Calculated properties

Compound; Symmetry; Case; Theory; Remark; Result; experiment
YOF; Pnma, No. 62; -; r²SCAN; -; "equilibrium volume at 300 K 13.88 Å^3/atom; density at 300 K 4.94 g cm⁻³; B_static 130 GPa; volumetric elastic modulus at 0 K 127 GPa"; "YOF (R-3m): volume 13.10 Å³/atom (diffraction); YOF (rhombohedral, R-3m): density 5.23 g/cm³ (powder, X-ray density, X-ray diffraction)"
MgVSiO4; Imma, No. 74; -; r²SCAN; -; "shear elastic modulus 116 GPa; modulus of elasticity in tension 292 GPa"; -
BaCaMgTe3; Cmcm; holes; r2SCAN + SOC; -; "highest power factor normalised by the relaxation time at 300 K 5.5 ×10¹⁰ W/(m K² s); highest power factor normalised by the relaxation time at 600 K 16 ×10¹⁰ W/(m K² s); highest power factor normalised by the relaxation time at 900 K 25 ×10¹⁰ W/(m K² s)"; -
Ca2PdCu3As4; P-4m2; -; r²SCAN; -; "average partial charge on calcium by Bader partitioning 1.45 e; average partial charge on palladium by Bader partitioning -0.40 e; average partial charge on copper by Bader partitioning 0.04 e; average partial charge on arsenic by Bader partitioning -0.65 e"; -
TiGeSe4; Cmc21; -; r2SCAN and r2SCAN+rVV10; -; total (electronic + ionic) dielectric constant 14.2; -
YScRuIr; F-43m, No. 216; -; r²SCAN; -; "bare plasma frequency ωpl 6.31 eV; Fermi-surface rms average of vF 7.99 ×10⁵ m/s; product of resistivity and mean free path 10.2 ×10⁻¹⁶ Ω m²"; -
keutschite (AgCu2AsS4); -; Sr atom occupying an Ag lattice site, growth conditions most conducive to defect formation; r2SCAN with HSE06 band edges; -; "E_f(q = +1, EF = E_VBM) 0.84 eV; E_f(q = 0, EF = E_VBM) 2.03 eV"; -
Ga2GeSe; I-42d; -; r²SCAN; -; "position of the strongest Raman peak 186 1/cm; percent area of the most intense Raman band 45; Raman efficiency dS/dΩ of the most intense line 10000 ×10⁻⁹ per cm per sr; spectrally integrated Raman efficiency (all bands) 23000 ×10⁻⁹ per cm per sr; isotropic average of the electronic dielectric tensor 12.28"; -
Sr2La2O5; Cmce; Ba substituting for La, 1 in 8; r2SCAN+D3(BJ)-ATM; -; "total spin moment per cell 0.903 μB; largest local magnetic moment (spin contribution) 0.136 μB"; -
MgCd4Te5; I-4m2; Cd vacancy, site 4e at 0 0 0.2; r2SCAN+rVV10 with HSE06 band edges; further charges may be stable; emission bandwidth at 300 K for electron capture by a center of charge -1 0.32 eV; -
MnCo2Ru; P4/mmm, No. 123; -; r²SCAN; -; magnetization M 0.21 μB per atom; -
RuOF; P21/c, No. 14; -; r²SCAN; -; "principal EFG component Vzz at the Ru site -9.88 ×10²¹ V/m²; EFG asymmetry parameter η at the Ru site 0.29; Ru quadrupolar coupling constant CQ (absolute value) 110 MHz; highest nuclear quadrupole resonance frequency of ruthenium 32.4 MHz; principal EFG component Vzz at the O site -6.78 ×10²¹ V/m²; EFG asymmetry parameter η at the O site 0.36"; -